Calculated properties

orthorhombic BaYAuS3 (Cmcm, no. 63) by DFT-r2SCAN => barium electric field gradient (Vzz) -2.83 ×10²¹ V/m², Ba quadrupolar coupling magnitude 16.2 MHz, highest zero-field quadrupole resonance frequency of the Ba nuclei 8.13 MHz, yttrium electric field gradient (Vzz) 3.07 ×10²¹ V/m², η of the EFG at Y 0.14
cubic Ir7Ni (Fm-3m, no. 225), +3% uniaxial strain along [110], other dimensions held by PBEsol+DMFT => largest lasting magnetic moment of any d shell in the paramagnetic regime 0.339 μ_B, largest equal-time local magnetic moment of any d shell 1.043 μ_B, quasiparticle mass renormalization 1.199
hexagonal NaLa3GeS7 (P6_3, no. 173) by r2SCAN shifted to the HSE06 gap => photon energy hν at the 1 per micron onset of direct absorption 3.39 eV, calculated absorption onset relative to the band gap 0.45 eV, photon energy hν at the 10 per micron onset of direct absorption 3.59 eV, direct-transition absorption coefficient α(589 nm) 0.00 per μm, maximum theoretical PV efficiency for a 0.5-micrometer-thick absorber (direct absorption only) 2.0 %
rhombohedral Kr (R-3m, no. 166) by DFT (LDA) => calculated band gap 6.81 eV [experiment: Kr (solid, Fm-3m): band gap = 11.7 eV]
(011)-oriented orthorhombic LiB6C surface (Amm2, no. 38), B termination above 2 B and Li by DFT-r2SCAN => work function Φ 4.40 eV
CsYCdSe3 (Cmcm), on the r2SCAN+rVV10 structure by GLLB-SC => calculated direct band gap 3.81 eV [experiment: optical gap = 2.54 eV (for light along the 11.1 Å axis, at an unstated temperature, by optical absorption, on a single crystal)]
(210)-oriented tetragonal Ba2Ca2Bi2O surface (I4/mmm, no. 139), Ba2Ca2Bi2O termination above Ba2Ca2Bi2O, from the bulk band edges by DFT-HSE06 => surface electron affinity χ 2.54 eV
rhombohedral RuSiP3O11 (R-3c, no. 167) by DFT-r2SCAN => cv at 298 K 0.608 J g⁻¹ K⁻¹
bilayer with PtSeS on top of WTe2 by r2SCAN+rVV10 with HSE06 band edges (remark: unreliable, as it has next to no gap) => conduction band offset of PtSeS with respect to WTe2 -0.815 eV
(110)-oriented monoclinic BaAg3Sb2 surface (C2/m, no. 12), 13.2 Å film by PET-OMAD-S (machine-learned potential) => E_surf 0.61 J/m^2
(010)-oriented monoclinic NbS2Cl2 surface (C2/m, no. 12), 2 Cl termination above Nb by r2SCAN+rVV10 => out-of-plane displacement of outer chlorine atoms (positive away from the slab centre) 0.51 Å
trigonal Ag3Fe(CN)6 (P-31m, no. 162) by DFT-r2SCAN => Ag phonon band center 94 cm-1, Fe phonon band center 341 cm-1, C phonon band center 713 cm-1, N phonon band center 552 cm-1
triclinic C18H24N10O12Zn (P-1, no. 2) by r2SCAN+rVV10 => 3d orbital population per Zn atom (occupied states) 10, normalized first moment of the occupied Zn 3d projected density of states about the VBM -3.36 eV, 2p orbital population per C atom (occupied states) 2.5, normalized first moment of the occupied C 2p projected density of states about the VBM -4.65 eV, 2p orbital population per O atom (occupied states) 4.8, normalized first moment of the occupied O 2p projected density of states about the VBM -2.92 eV
rhombohedral Ca2HgI4 (R-3m, no. 166), neutral antisite calcium on the iodine sublattice (Ca_I) (site 1 of 2), 28-atom cell by r2SCAN+rVV10 => average outward displacement of the defect's nearest neighbors -0.121 Å, largest host-atom relaxation distance 0.579 Å
amorphous TaYOx (Ta:Y = 91:9) by r2SCAN with HSE06's shift (remark: a learned potential made the glass) => calculated band gap energy by the Tauc method 4.634 eV, n at 633 nm 2.088
orthorhombic Cr2SiO4 (Fddd, no. 70) by BEEF-vdW => calculated band gap 1.74 eV